First-principles data

Calculations on Ra₂Ge (Pnma) with Boltzmann equation in r²SCAN yield a coherence fraction κC/(κP + κC) at room temperature from r2SCAN BTE calculations of 13.04 % and an average frequency-normalised phonon broadening at room temperature at the r2SCAN level of 3.1 %.
With Boltzmann equation in r²SCAN, we obtain for ilmenite NaBiO₃ (R3̄) a coherence fraction κC/(κP + κC) at room temperature from r2SCAN BTE calculations of 3.95 %, an anisotropy factor κ_lat(max)/κ_lat(min) at room temperature from the BTE with the r2SCAN meta-GGA of 2.71, a 300 K lattice thermal conductivity (LTC) in the lowest-κ direction from r2SCAN Boltzmann transport calculations of 2.39 W m⁻¹ K⁻¹, a mean ratio of phonon line width to phonon frequency at room temperature (DFT-BTE, r2SCAN) of 2.13 % and a BTE-calculated mean phonon thermal conductivity κph at room temperature using the r²SCAN functional of 5.12 W m⁻¹ K⁻¹.
With Boltzmann equation in r²SCAN, we obtain for stishovite (SiO₂) a coherence fraction κC/(κP + κC) at room temperature from r2SCAN BTE calculations of 0.00 %, an anisotropy factor κ_lat(max)/κ_lat(min) at room temperature from the BTE with the r2SCAN meta-GGA of 1.81, a 300 K lattice thermal conductivity (LTC) in the lowest-κ direction from r2SCAN Boltzmann transport calculations of 66.15 W m⁻¹ K⁻¹, a mean ratio of phonon line width to phonon frequency at room temperature (DFT-BTE, r2SCAN) of 0.50 % and a BTE-calculated mean phonon thermal conductivity κph at room temperature using the r²SCAN functional of 83.97 W m⁻¹ K⁻¹. Experimentally, it has a thermal conductivity of 80 W/(m K) (single crystal, 295 K, time-domain thermoreflectance).
Calculations on AgCd₂InS₄ (Cm) with Boltzmann equation in r²SCAN+rVV10 yield a coherence fraction κC/(κP + κC) at room temperature from r2SCAN BTE calculations of 9.47 %, an anisotropy factor κ_lat(max)/κ_lat(min) at room temperature from the BTE with the r2SCAN meta-GGA of 1.59, a 300 K lattice thermal conductivity (LTC) in the lowest-κ direction from r2SCAN Boltzmann transport calculations of 0.95 W m⁻¹ K⁻¹, a mean ratio of phonon line width to phonon frequency at room temperature (DFT-BTE, r2SCAN) of 3.31 % and a BTE-calculated mean phonon thermal conductivity κph at room temperature using the r²SCAN functional of 1.14 W m⁻¹ K⁻¹.
Calculations on ZnGeO₃ (Pnma) with Boltzmann equation in r²SCAN yield a coherence fraction κC/(κP + κC) at room temperature from r2SCAN BTE calculations of 10.52 %, an anisotropy factor κ_lat(max)/κ_lat(min) at room temperature from the BTE with the r2SCAN meta-GGA of 1.11, a 300 K lattice thermal conductivity (LTC) in the lowest-κ direction from r2SCAN Boltzmann transport calculations of 6.47 W m⁻¹ K⁻¹, an average frequency-normalised phonon broadening at room temperature at the r2SCAN level of 2.4 % and a κl,avg at room temperature (r²SCAN) of 6.94 W m⁻¹ K⁻¹.
With Boltzmann equation in r²SCAN, we obtain for Mg₃ZnO₄ (Cm) a coherence fraction κC/(κP + κC) at room temperature from r2SCAN BTE calculations of 0.59 %, an anisotropy factor κ_lat(max)/κ_lat(min) at room temperature from the BTE with the r2SCAN meta-GGA of 1.35, a 300 K lattice thermal conductivity (LTC) in the lowest-κ direction from r2SCAN Boltzmann transport calculations of 30.64 W m⁻¹ K⁻¹, a mean ratio of phonon line width to phonon frequency at room temperature (DFT-BTE, r2SCAN) of 0.66 % and a κl,avg at room temperature (r²SCAN) of 34.7 W m⁻¹ K⁻¹.
Calculations on Cu₂CdGeSe₂S₂ (C2) with Boltzmann equation in r²SCAN yield a coherence fraction κC/(κP + κC) at room temperature from r2SCAN BTE calculations of 2.70 %, an anisotropy factor κ_lat(max)/κ_lat(min) at room temperature from the BTE with the r2SCAN meta-GGA of 1.13, a 300 K lattice thermal conductivity (LTC) in the lowest-κ direction from r2SCAN Boltzmann transport calculations of 3.45 W m⁻¹ K⁻¹, a mean ratio of phonon line width to phonon frequency at room temperature (DFT-BTE, r2SCAN) of 3.31 % and a κl,avg at room temperature (r²SCAN) of 3.7 W m⁻¹ K⁻¹.
With Boltzmann equation in r²SCAN+D4, we obtain for ScSbS₃ (P2₁/m) a coherence fraction κC/(κP + κC) at room temperature from r2SCAN BTE calculations of 3.70 %, a BTE-calculated mean phonon thermal conductivity κph at room temperature using the r²SCAN functional of 5.19 W m⁻¹ K⁻¹, a mode-averaged phonon linewidth normalized by frequency at room temperature in r2SCAN with van der Waals corrections of 1.7 %, a 300 K lattice thermal conductivity (LTC) in the lowest-κ direction from r2SCAN Boltzmann transport calculations of 1.18 W m⁻¹ K⁻¹ and a r2SCAN+rVV10 anisotropy ratio (max/min) of the lattice thermal conductivity at room temperature of 7.4.